Simulation summary

Q: What does r2SCAN give for TlLa<sub>2</sub>Ge<sub>2</sub> (P4/mbm)?
A: The ρ × λ (worst axis) is 44.2 ×10⁻¹⁶ Ω m².

Task: estimate the PBEsol result for VHfN<sub>2</sub> (I4<sub>1</sub>/amd) (remark: not the ground state).
Answer: V/N 10.1 Å³/atom

Q: What does r2SCAN+U give for TaV<sub>3</sub>O<sub>20</sub>P<sub>4</sub> (I4)?
A: The V/N is 11.4 Å³/atom.

Q: What does PBEsol give for Re3Pt12Cu (P4/mmm) (+1.5% shear strain between [001] and [100])?
A: The mean density of states in a window of roughly ±0.4 eV centred on E<sub>F</sub> is 1.141 states/eV per atom, the strain energy is 1.417 meV/atom and the shear stress τ is 2.071 GPa.

Q: What does r2SCAN give for Cd<sub>3</sub>BeTeS<sub>3</sub> (Amm2)?
A: The reciprocal of the direction-averaged inverse hole effective mass is 0.335 m₀ and the 50th-percentile optical transition energy is 5.870 eV.

Task: estimate the PET-OMAD-S (machine-learned potential) result for MgRbAs (P4/nmm) (at the lattice parameters of RbMgSb).
Answer: elastic tensor component C<sub>11</sub> 34.77 GPa, elastic tensor component C<sub>12</sub> -1.23 GPa, elastic tensor component C<sub>13</sub> -0.26 GPa, elastic tensor component C<sub>33</sub> -0.27 GPa and elastic tensor component C<sub>44</sub> 8.17 GPa

Task: estimate the r2SCAN result for Sc4Ag3Ga (P4/mmm).
Answer: mean net atomic charge of Sc from Bader analysis 1.51 e, mean net atomic charge of Ag from Bader analysis -1.52 e and mean net atomic charge of Ga from Bader analysis -1.49 e

Q: What does r2SCAN give for SrRbPO<sub>4</sub> (Pnma)?
A: The V<sub>zz</sub>(Rb) is 2.76 ×10²¹ V/m², the η<sub>Q</sub>(Rb) is 0.17, the magnitude of C<sub>Q</sub>(Rb) is 8.91 MHz, the maximum rubidium nuclear quadrupole resonance (NQR) frequency is 4.47 MHz, the V<sub>zz</sub>(Sr) is -5.20 ×10²¹ V/m² and the η<sub>Q</sub>(Sr) is 0.73.

Task: estimate the r2SCAN+rVV10 result for MnCr3Se8 (R-3m).
Answer: stiffness coefficient c<sub>11</sub> 96.7 GPa, stiffness coefficient c<sub>12</sub> 30.7 GPa, stiffness coefficient c<sub>13</sub> 25.5 GPa, stiffness coefficient c<sub>33</sub> 50.6 GPa, stiffness coefficient c<sub>44</sub> 6.0 GPa and stiffness coefficient c<sub>14</sub> -0.7 GPa

Task: estimate the r2SCAN+U result for MnBiF<sub>5</sub> (C2/c).
Answer: electron m* at 3° relative to the c axis 0.72 m₀, conduction-band effective mass 3° off the bc-plane normal 1.2 m₀ and effective electron mass in the b direction 1.9 m₀

Task: estimate the HSE06 result for a neutral bismuth vacancy in Sc<sub>4</sub>GaC<sub>2</sub>Bi (P-6m2) (calculated in a cell of 32 atoms).
Answer: mean density of states in a window of roughly ±0.4 eV centred on E<sub>F</sub> 0.272 states/eV per atom

Task: estimate the r2SCAN result for Cu<sub>2</sub>O (Imma).
Answer: shear modulus 18.8 GPa, Young's modulus 51.0 GPa, Poisson's coefficient ν 0.35, ρ 6.07 g/cm^3, bulk modulus B 35.9 GPa and Ranganathan–Ostoja-Starzewski anisotropy index 13
As measured, Cu2O (Pn-3m) has a shear modulus of 10.3 GPa (single crystal, ultrasonic), a Young's modulus of 30.12 GPa, a Poisson's ratio of 0.454 (single crystal, ultrasonic) and a bulk modulus of 105 GPa. As measured, Cu2O (cuprite, Pn-3m) has a density of 6.14 g/cm³ (from specific gravity).